According to rVV10, MgTe in R-3m (-1% uniaxial strain along [11-20]) has a mean atomic volume of 33.3 Å3/atom. Experiment gives unstrained MgTe (P63mc) a volume of 33.00 Å³/atom (diffraction).

According to r²SCAN, ZrRu$_{2}$SiGe in P4/mmm, #123 (superlattice, 1/1 stacking) has a mean atomic volume of 16.0 Å3/atom.

At the HSE level, TcAs$_{4}$ in P-1, #2 shows a mean atomic volume of 19.1 Å3/atom.

At the r²SCAN level, LaAl$_{12}$ in I4/mmm, #139 shows a mean atomic volume of 17.7 Å3/atom.

According to r²SCAN, Zr4C in Pm-3m has a mean atomic volume of 19.8 Å3/atom.

At the GGA-PBEsol level, In$_{4}$As in P-3m1, #164 shows a mean atomic volume of 24.2 Å3/atom.

According to r²SCAN, Hf3Mo in Immm has a mean atomic volume of 20.4 Å3/atom.

At the r2SCAN+rVV10 level, NaPuI4 in C2/m shows a mean atomic volume of 40.8 Å3/atom.